HSE06 hybrid DFT gives NiSbSe (P213) a computed energy gap of 0.00 eV. HSE06 hybrid DFT predicts that CaMg2H6 (P-31m) has a computed energy gap of 4.39 eV. HSE06 hybrid DFT predicts that Rb2CaPaSe4 (P2/m) has a computed energy gap of 2.21 eV. In experiments on AlN (phase not stated), the band gap is 6.3 eV (5 K). evGW0@r²SCAN gives AlN (P-6m2) a computed energy gap of 3.49 eV. HSE06 hybrid DFT gives P2Te2S9 (Cc) a computed energy gap of 2.02 eV. DD-r²SCANH predicts that AgC5N6H3 (P21/c) (+2.4% uniaxial strain parallel to [001]) has a computed energy gap of 4.10 eV. HSE06 hybrid DFT predicts that cubic perovskite rubidium germanium iodide has a computed energy gap of 0.63 eV. N12-SX gives LiMgPtSb (F-43m) a computed energy gap of 0.00 eV. r2SCAN meta-GGA predicts that La2NiPt4Sn3 (P-4m2) has a computed energy gap of 0.00 eV. HSEsol gives K2Na7Sb3 (P63/mmc) a computed energy gap of 0.98 eV. MS1 predicts that ScV2(100) surface (I4/mmm) (7.9 Å thick film) has a computed energy gap of 0.00 eV. r2SCAN meta-GGA predicts that Sr3Pd20Ge6 (Fm-3m) has a computed energy gap of 0.00 eV. HSE06 hybrid DFT gives BaAg2(CO3)2 (P-3) a computed energy gap of 4.09 eV. r2SCAN meta-GGA gives Zr3TiAu4 (P4mm) a computed energy gap of 0.00 eV. DD-RSH-CAM with spin-orbit coupling predicts that Li2MgSe2 (P-3m1) has a computed energy gap of 4.36 eV. r2SCAN meta-GGA gives Ca2Ir2InSn3 (Cm) a computed energy gap of 0.00 eV. HSEsol predicts that Ag2HgGeTe3S (Cm) has a computed energy gap of 0.51 eV. r2SCAN meta-GGA predicts that Ca3In4Ge2 (P-62m) has a computed energy gap of 0.00 eV. DFT (PBEsol) predicts that MgTiF6 (P-31c) (+3% uniaxial strain along [0001], other dimensions held) has a computed energy gap of 4.78 eV. HSE06 hybrid DFT predicts that ZrOTe (P4/nmm) has a computed energy gap of 1.39 eV. Experiment gives Gd2O3 (Ia-3) a band gap of 5.4 eV (at an unstated temperature). r2SCAN meta-GGA gives gadolinium oxide (Gd2O3) (R-3m) a computed energy gap of 3.93 eV. DFT-LDA predicts that La3SnO2 (I4/mmm) has a computed energy gap of 0.00 eV. HSE06 hybrid DFT predicts that Ti4CoGa3 (P4/mmm) has a computed energy gap of 0.00 eV. r²SCAN+rVV10 predicts that NaAsSe3 (P21) has a computed energy gap of 0.92 eV. PBEsol+DMFT gives Y2Co2Cu (Immm) a computed energy gap of 0.00 eV. HSE06+D3 predicts that C12H12P2S2 (P-1) (at p = 3 GPa) has a computed energy gap of 2.35 eV. MS-B86bl gives CsPbGaCl6 (P312) a computed energy gap of 3.70 eV. Experimentally, Dy2O3 (Ia-3) has a band gap of 5.0 eV. optB88-vdW predicts that dysprosium oxide (Dy2O3) (Ia-3) (remark: 4f levels left out) has a computed energy gap of 3.93 eV. HSE06 hybrid DFT gives KAcTiS4 (P21/m) a computed energy gap of 3.14 eV. DFT (PBEsol) predicts that ZnGa4As4S (R3m) has a computed energy gap of 0.50 eV. HSE06 hybrid DFT predicts that CdZnSi2As4 (I-4) has a computed energy gap of 1.69 eV. HSE06 hybrid DFT gives Ca3LaMn2Ir2O12 (P1) a computed energy gap of 0.11 eV.